Calculated properties

r²SCAN predicts that orthorhombic La$_5$Sn$_4$ [Cmce] has a mean atomic volume of 33.9 Å3/atom. Experimentally, La5Sn4 (Pnma) has a volume of 32.83 Å³/atom (diffraction).

r2SCAN with HSE06 band edges gives a Si$_\text{Ti}$ center in fresnoite (Ba$_2$O$_8$Si$_2$Ti) (growth conditions giving the lowest defect formation energy) (remark: further charges may be stable) a formation energy E$_f$ of the defect with charge 0 for a Fermi level at the top of the valence band of 1.16 eV.

r²SCAN gives cubic SrTl$_3$ [Pm$\bar{3}$m] an Im ε$_{inter}$ at ħω = 3 eV of 3.3 and an Im ε$_{inter}$ at ħω = 5 eV of 4.9.

r2SCAN+rVV10 gives tetragonal I$_4$O$_{12}$Pu [P4$_2$/n] an average QTAIM atomic volume of Pu of 15.2 Å^3, an average QTAIM atomic volume of I of 16.5 Å^3 and an average QTAIM atomic volume of O of 14.2 Å^3.

MACE-MPA-0 (machine-learned potential) predicts that tetragonal Hf$_3$Si$_2$ [P4/mbm] (-2% (110) biaxial strain) has a minimum optical phonon frequency ω$_{min}$ at the Γ point (imaginary modes negative) of 86.16 1/cm.

r²SCAN predicts that monoclinic HgNa$_2$O$_8$S$_2$ [C2/c] has a band gap E$_g$ neglecting spin-orbit coupling (r2SCAN) of 3.03 eV.

r2SCAN+rVV10 gives Cs3Ag2CdCl9 [P-3m1] a reflectivity at 450 nm of 3 %, a reflectivity at 550 nm of 2 %, a reflectivity at 633 nm of 6 % and a reflectivity at 650 nm of 6 %.

r²SCAN gives tetragonal AsPt$_5$Zr [P4/mmm] an unscreened Drude plasma frequency ħω_p of 2.67 eV, a smallest principal Drude plasma energy ħω_p of 2.33 eV, an energy of the lowest plasmon mode of 20.97 eV, an α$_s$ (opaque sample) of 44 %, a light transmittance τ$_v$ of a 10 nm layer of 13 % and a hyperbolic bandwidth of 0.00 eV.

r²SCAN predicts that rhombohedral Ba$_2$HgO$_3$ [R$\bar{3}$m] has a hole eff. mass (ab plane) of 3.4 m0 and an effective mass of holes in the c direction of 3.5 m0.

r²SCAN predicts that orthorhombic AuLa$_3$Si$_3$ [Imm2] has a B$_0$ of 76 GPa.

r2SCAN+rVV10 gives rhombohedral NaB$_6$C$_6$N$_{12}$H$_{30}$I [R$\bar{3}$] a magnitude of the I quadrupole coupling constant of 149 MHz and a frequency of the uppermost I NQR line of 44.7 MHz.

r2SCAN+rVV10 predicts that MgTiO$_3$(0001) [R$\bar{3}$] grown on Ca$_2$AsI(0001) [R$\bar{3}$m] has an interfacial work of separation of 0.257 J m-2, a minimum interfacial distance of 2.97 Å and a potential step due to the interface dipole of 0.224 eV.

r2SCAN+SOC predicts that orthorhombic silicon(IV) sulfide [I2$_1$2$_1$2$_1$] has a valence-band spin splitting of 7 meV and a conduction-band spin splitting of 0.00 meV.

r²SCAN predicts that cubic MgPdSn [F$\bar{4}$3m] has an average QTAIM atomic volume of Mg of 6.6 Å^3, an average QTAIM atomic volume of Pd of 28.1 Å^3 and an average QTAIM atomic volume of Sn of 27.8 Å^3.

r2SCAN+U+rVV10 gives MnSn5Br12 [C2/m] a size of the spin moment per manganese atom with spin-orbit interaction included of 4.57 μB and a total m$_s$ (with SOC) of 5.00 μB per formula unit.

r2SCAN+rVV10 gives MgSb2F8 [C2/m] a distance to the convex hull of 90 meV/atom, an E$_{coh}$ of 4.11 eV per atom, a crystallographic density D$_x$ of 4.36 g/cm^3 and a formation energy with SOC of -2.783 eV per atom.